crystal & symmetry & system & theory & remark & result & observed \\
\hline
Sb$_{2}$S$_{3}$ & P$\bar{1}$, #2 & Cl$_{S}$, 2i site, fractional coordinates 0.06, 0.09, 0.38, growth regime where this defect forms most readily & r²SCAN+rVV10 with HSE06 band edges & further charges may be stable & E$_{form}$ (E$_{F}$ at midgap) 0.79 eV & - \\
Zr$_{4}$C$_{2}$Bi & R$\bar{3}$m, #166 & - & r2SCAN meta-GGA & - & shortest Zr–C distance 2.29 angstrom; shortest Zr–Bi distance 3.17 angstrom & - \\
Pd$_{2}$BiTe & Pbcm, #57 & - & r2SCAN meta-GGA & - & absorption cross section per particle volume (C$_{abs}$/V) for a small sphere immersed in water, 400 to 700 nm 23 μm²/μm³; absorption cross section per particle volume (C$_{abs}$/V) for a small sphere immersed in water, 700 to 1350 nm 3.0 μm²/μm³ & - \\
Ti$_{2}$Ga$_{2}$Al & Cmc2$_{1}$, #36 & - & r2SCAN meta-GGA & - & average Bader volume of Ti 12.0 Å³; average Bader volume of Ga 20.8 Å³; average Bader volume of Al 13.5 Å³ & - \\
Heusler VNi$_{2}$Al & - & - & HSE06 hybrid DFT & - & electronic density of states near the Fermi level (within about 0.4 eV) 0.512 states/eV per atom & - \\
C$_{6}$PF$_{15}$ & R$\bar{3}$, #148 & - & r²SCAN+rVV10 & - & cell volume per atom 12.0 Å3/atom & volume = 12.85 Å³/atom (100 K, diffraction) \\
cubic SrPd$_{2}$ (100) deposited on hexagonal YCuO$_{2}$ (10$\bar{1}$0) & - & - & r²SCAN+rVV10 & - & shortest film–substrate distance 2.17 angstrom; interface dipole 0.0821 eV & - \\
Cd$_{2}$Zn$_{3}$STe$_{4}$ & R3m, #160 & - & r2SCAN meta-GGA & - & lowest zone-center optical phonon frequency (negative if imaginary) 24.12 1/cm & - \\
C$_{15}$H$_{18}$INO & P$\bar{1}$, #2 & - & r²SCAN with spin–orbit coupling & - & valence-band spin splitting 0.00 meV; α (VB spin splitting) 0.00 eV Å; CB spin splitting 0.00 meV; conduction band spin splitting parameter α$_{c}$ 0.00 eV Å & - \\
CoV2S6 & C2/m & at 600 K & r²SCAN+rVV10 & - & median heat-carrier MFP 30 nm; κ-weighted median phonon speed 3.3 km/s; median lifetime of heat-carrying phonons 7.9 ps & - \\
Cs$_{2}$InGaS$_{4}$ & Fddd, #70 & - & r²SCAN+rVV10 & - & energy above hull (E$_{hull}$) 67 meV/atom; cohesive energy E$_{c}$ 3.62 eV atom⁻¹; crystallographic density D$_{x}$ 3.77 g/cm³ & - \\
Mg$_{3}$Au$_{2}$Ge & P4/mmm, #123 & - & r2SCAN meta-GGA & - & electronic DOS at the Fermi energy 0.29 per eV per atom & - \\
CsCl-type ErMg (110) deposited on B3 AlSb (110) & - & - & r²SCAN+rVV10 & this method failed a lab check: work of separation & W$_{sep}$ 1.72 J/m² & - \\
InB$_{3}$N$_{4}$ & P$\bar{4}$3m, #215 & +2% (111) biaxial strain, out-of-plane dimension fixed & r2SCAN meta-GGA & - & E(ε) − E(0) 11.93 meV/atom; average of the two in-plane principal stresses (tension taken as positive) 11.85 GPa & - \\
Ca3Bi4 & Cmcm & (114) surface & r2SCAN meta-GGA & - & workfunction 3.77 eV & - \\
ZrNbCN & Pmma & - & DFT (PBEsol) & - & electronic density of states near the Fermi level (within about 0.2 eV) 0.237 states/eV per atom & - \\
MnCo & Pmma, #51 & (001) plane strained biaxially by +1% & PET-OMat-S (machine-learned potential) & - & cell volume per atom 10.5 Å3/atom & - \\
Rh$_{5}$IrS$_{8}$ & F$\bar{4}$3m, #216 & - & HSE06 hybrid DFT & - & computed band-gap energy (incl. SOC) 0.00 eV & - \\
LaYSi$_{2}$O$_{7}$ & C2/c, #15 & ordering with C2 symmetry, 33% of pairs unlike & AM05 & doubtful: it includes the strain energy of another functional's geometry & formation energy -3.17 eV atom⁻¹ & - \\
PtAgAu$_{6}$ & P4/mmm, #123 & - & r2SCAN meta-GGA & - & DOS(E$_{F}$) (with SOC) 0.29 per eV per atom & - \\
W$_{2}$TiMoTe$_{8}$ & P$\bar{6}$m2, #187 & - & r²SCAN+rVV10 & - & electronic density of states near the Fermi level (within about 0.4 eV) 0.232 states/eV per atom & - \\
Na$_{2}$SrEuF$_{8}$ & I$\bar{4}$m2, #119 & - & HSE06 hybrid DFT & - & computed electronic band gap 0.54 eV & - \\
C$_{16}$H$_{16}$ & P$\bar{4}$n2, #118 & - & r²SCAN+rVV10 & - & energy above hull (E$_{hull}$) 155 meV/atom; cohesive energy E$_{c}$ 5.03 eV atom⁻¹; crystallographic density D$_{x}$ 1.32 g/cm³ & - \\
CsLiCdO$_{2}$ & P3m1, #156 & - & DFT (PBEsol) & - & electron effective mass m* 0.28 m_0 & - \\
α-SnWO$_{4}$ (010) surface & - & outermost layer half a layer of Sn, subsurface O, from the bulk band edges & r2SCAN meta-GGA & - & surface electron affinity χ 3.66 eV & - \\
DyMn$_{2}$O$_{5}$ (010) surface & Pbam, #55 & outermost layer Mn, subsurface O, from the bulk band edges & r²SCAN+U & 4f levels left out & surface electron affinity χ 3.98 eV & - \\
Ac$_{2}$SiI$_{2}$ & R$\bar{3}$m, #166 & at a temperature of 300 K & r²SCAN+rVV10 & - & a-axis κ$_{ph}$ within one 100 nm crystallite 2.7 W m-1 K-1; phonon thermal conductivity in the b direction inside one 100 nm grain 2.7 W m-1 K-1; lattice thermal conductivity along the c axis within a single 100 nm grain 0.43 W m-1 K-1 & - \\
Ta & Im$\bar{3}$m, #229 & under uniaxial strain of -1.2% in the [111] direction & WC & - & ρ$_{0λ}$ within the basal plane 4.191 10⁻¹⁶ Ω m²; ρ × λ parallel to the c axis 4.236 10⁻¹⁶ Ω m² & - \\
C$_{7}$H$_{15}$F$_{6}$N$_{2}$O$_{2}$P & P2$_{1}$, #4 & - & r²SCAN+rVV10 & - & formation energy -0.84 eV atom⁻¹ & - \\
La$_{2}$Rh$_{2}$Cd & P4/mbm, #127 & - & r2SCAN meta-GGA & - & stiffness matrix element C$_{11}$ 96.5 GPa; stiffness matrix element C$_{12}$ 68.3 GPa; stiffness matrix element C$_{13}$ 71.1 GPa; stiffness matrix element C$_{33}$ 118 GPa; stiffness matrix element C$_{44}$ 23.5 GPa; stiffness matrix element C$_{66}$ 26.0 GPa & - \\
Rb$_{2}$RuNOF$_{5}$ & I4mm, #107 & - & optB86b-vdW & - & formation energy -2.06 eV atom⁻¹ & - \\
a-Te-Sb-Ge-Se (21 at.% Sb, 10 at.% Ge and 10 at.% Se, balance Te) & - & - & r²SCAN+rVV10 & a learned potential made the glass & clamped-ion relative permittivity 18.6; ε$_{s}$ 50.4 & - \\